Computed values

* C₄H₈N₂O₃ (P2₁), at p = 3 GPa: vdW-DF3-opt1 calculated electronic band gap 4.28 eV; vs measured: C4H8N2O3 (P21) at ambient pressure: optical gap = 4.95 eV (powder, 300 K, optical absorption onset)